DFT results

Calculations on Ba3BiSn8 (P3m1) with DFT-r2SCAN yield an energy above the hull (EAH) of 141 meV atom⁻¹, a cohesive energy of 3.27 eV/atom, an electronic density of states at the Fermi level N(E_F) of 0.70 per eV per atom, an unrenormalized Sommerfeld coefficient γ_0 of 19.7 mJ/(mol K²), a mass density of 6.61 g/cm³ and a formation energy with SOC of -0.401 eV/atom.
Calculations on AsMg2P3Si2 (C2) with DFT-r2SCAN yield a vibrational entropy at 50 K of 12.8 J/(mol K), a vibrational entropy at 100 K of 48.8 J/(mol K), a vibrational entropy at 200 K of 124.8 J/(mol K), a vibrational entropy at 298 K of 186.4 J/(mol K), a vibrational entropy at 600 K of 313.6 J/(mol K) and a vibrational entropy at 1000 K of 412.8 J/(mol K).
With PET-OMAD-S (machine-learned potential), we obtain for GaInSb2 (P3m1) a lowest zone-centre optic mode frequency (negative when imaginary) of 34.00 cm⁻¹, an α_V/3 (300 K) of 2.877 ×10⁻⁶ K⁻¹, an in-plane (⊥ c) coefficient of linear thermal expansion at room temperature of 8.575 ×10⁻⁶ K⁻¹, a CTE ∥ c at room temperature of -8.518 ×10⁻⁶ K⁻¹, a Grüneisen parameter at room temperature of 0.298 and a C_P(T = 300 K) of 96.28 J/(mol K).
Calculations on D019 Fe3Ge (P63/mmc) (+1.2% uniaxial strain along [0001]) with PBEsol+DMFT yield a γ_el of 99.76 mJ/(mol K²).
With DFT-r2SCAN, we obtain for La14MgSn (P4/mmm) an energy above the hull (EAH) of 20 meV atom⁻¹, a cohesive energy of 3.89 eV/atom, an electronic density of states at the Fermi level N(E_F) of 1.03 per eV per atom, an unrenormalized Sommerfeld coefficient γ_0 of 38.9 mJ/(mol K²), a mass density of 6.13 g/cm³ and a formation energy with SOC of -0.138 eV/atom.
With DFT-r2SCAN, we obtain for Ga5Ir6Mg (Cmmm) an energy above the hull (EAH) of 0.0 meV atom⁻¹, a cohesive energy of 5.40 eV/atom, an electronic density of states at the Fermi level N(E_F) of 0.12 per eV per atom, an unrenormalized Sommerfeld coefficient γ_0 of 3.5 mJ/(mol K²), a mass density of 15.23 g/cm³ and a formation energy with SOC of -0.482 eV/atom.
Calculations on Ba3Se2Te (P-3m1) with DFT-PBEsol yield a lowest zone-centre optic mode frequency (negative when imaginary) of 58.80 cm⁻¹, a ⟨ε_∞⟩ of 5.822, an α_V/3 (300 K) of 13.97 ×10⁻⁶ K⁻¹, a Grüneisen parameter at room temperature of 1.430, a C_P(T = 300 K) of 149.82 J/(mol K) and an entropy at 298.15 K of 283.98 J/(mol K).
With DFT-r2SCAN, we obtain for AlGa2La (Amm2) an energy above the hull (EAH) of 64 meV atom⁻¹, a cohesive energy of 3.90 eV/atom, an electronic density of states at the Fermi level N(E_F) of 0.30 per eV per atom, an unrenormalized Sommerfeld coefficient γ_0 of 2.88 mJ/(mol K²) and a mass density of 5.81 g/cm³.
Calculations on Ge2IrPtTi2 (P-4m2) with PET-OMAD-S (machine-learned potential) yield an α_V/3 (300 K) of 7.689 ×10⁻⁶ K⁻¹, a Grüneisen parameter at room temperature of 1.549, a C_P(T = 300 K) of 141.66 J/(mol K) and an entropy at 298.15 K of 194.88 J/(mol K).
Calculations on La4MgRu2 (P1) with DFT-r2SCAN yield an energy above the hull (EAH) of 99 meV atom⁻¹, a cohesive energy of 4.48 eV/atom, an electronic density of states at the Fermi level N(E_F) of 0.69 per eV per atom, an unrenormalized Sommerfeld coefficient γ_0 of 11.34 mJ/(mol K²) and a mass density of 6.22 g/cm³.
Calculations on CuTe (P-3m1) with r²SCAN+rVV10 yield an energy above the hull (EAH) of 8 meV atom⁻¹, a cohesive energy of 3.38 eV/atom, an electronic density of states at the Fermi level N(E_F) of 0.52 per eV per atom, an unrenormalized Sommerfeld coefficient γ_0 of 2.48 mJ/(mol K²), a mass density of 6.76 g/cm³ and a formation energy with SOC of -0.061 eV/atom. Experimentally, CuTe (Pmmn) has a cohesive energy of 578 kJ/mol (heats of formation), a density of 7.1 g/cm³ and a formation enthalpy of -23.5 kJ/mol (at 298 K, from the electromotive force of cells).
With DFT-r2SCAN, we obtain for Ni2PtSi2 (P4/mbm) an energy above the hull (EAH) of 98 meV atom⁻¹, a cohesive energy of 5.36 eV/atom, an electronic density of states at the Fermi level N(E_F) of 0.13 per eV per atom, an unrenormalized Sommerfeld coefficient γ_0 of 1.55 mJ/(mol K²), a mass density of 10.13 g/cm³ and a formation energy with SOC of -0.483 eV/atom.